- Cs$_{2}$SnCd$_{2}$Te$_{4}$ (C2/m, no. 12): LDA volume 35 Å³/atom
- CdIn (Cmcm): r2SCAN magnetic moment 0.0 μB/atom
- 2H-VTe$_{2}$: r²SCAN+rVV10 hydrostatic bulk modulus 31.0 GPa
- TaMoSi2N5 (R3m): r2SCAN volume 11 Å³/atom
- amorphous As31Ge24Se37Te8: r²SCAN+rVV10 (remark: a learned potential made the glass) harmonic heat capacity (100 K) 0.213 J/(g K), harmonic heat capacity (150 K) 0.256 J/(g K), harmonic heat capacity (200 K) 0.277 J/(g K), harmonic heat capacity (250 K) 0.289 J/(g K), harmonic heat capacity (300 K) 0.295 J/(g K), harmonic heat capacity (400 K) 0.302 J/(g K)
- CsK5Bi2 (P3m1): TASK computed band gap 1.7 eV
- BaMnIrAs2 (I-4m2): HSE06 computed band gap 0.0 eV
- BiAt$_{3}$ (R$\bar{3}$, no. 148): r²SCAN+D3(BJ) hole mass (harmonic mean over directions) 0.899 m_e, shear modulus (Hill average) 6.64 GPa, Young's modulus (Hill average) 16.76 GPa, elastic constant C11 23.91 GPa, elastic constant C12 7.48 GPa
- CaIn$_{2}$O$_{4}$ (Fd$\bar{3}$m, no. 227), temperature: 300 K: r2SCAN frequency below which heat is carried (50%) 50 cm-1, frequency below which heat is carried (90%) 132 cm-1
- La$_{6}$Ga$_{2}$NF (Fm$\bar{3}$m, no. 225): r²SCAN+rVV10 absorption of a small sphere in water (400 to 700 nm) 23 μm²/μm³, absorption of a small sphere in water (700 to 1350 nm) 5.0 μm²/μm³
- Li4CoSnO6 (C2): r²SCAN+U nearest neighbours (Co–O) 1.89 Å, nearest neighbours (Li–O) 1.98 Å, nearest neighbours (Sn–O) 2.06 Å
- Y$_{3}$CTe$_{2}$ (C2/c, no. 15): r²SCAN+rVV10 mean Bader charge (Y) 1.72 e, mean Bader charge (C) -2.32 e, mean Bader charge (Te) -1.43 e
- SrAu$_{2}$P$_{4}$ (Fddd, no. 70), electrons in the conduction band: r²SCAN + spin-orbit coupling (remark: The undoped crystal's own electrons and holes change the coefficient by 10 μV/K or more up to 10¹⁸ per cm³ at 300 K, up to 10²⁰ at 600 K and up to 10²⁰ at 900 K, and the second set's often at heavier doping and lower temperature too. Those values, of which some even have their sign reversed, hang on the gap, and on giving electrons and holes the same relaxation time. r2SCAN usually makes a gap too narrow. HSE06 gives these bands a gap of 0.45 eV) Seebeck coefficient at 300 K (doping 1e+18 per cm³) -261 μV/K, Seebeck coefficient at 300 K (doping 1e+19 per cm³) -262 μV/K, Seebeck coefficient at 300 K (doping 1e+20 per cm³) -133 μV/K, Seebeck coefficient at 300 K (doping 1e+21 per cm³) -43 μV/K
- Cs$_{2}$AgBiBr$_{6}$ (Fm$\bar{3}$m, no. 225), (100) surface, outermost layer a half layer of Cs$_{2}$Br$_{2}$, subsurface AgBiBr$_{4}$, from the bulk band edges: HSE06 surface ionization energy 5.1 eV [experiment: Cs2AgBiBr6 (cubic double perovskite (elpasolite), Fm-3m): surface ionisation energy 6.22 eV (film, ultraviolet photoelectron spectroscopy)]
- WAsBi (I4/mmm): LDA (remark: doubtful: it includes the strain energy of another functional's geometry) formation energy 0.2 eV/atom
- C2/c Cu6Sn5(001) on Fd-3m Bi2Sn2O7(110): r²SCAN+rVV10 shortest distance across 1.93 Å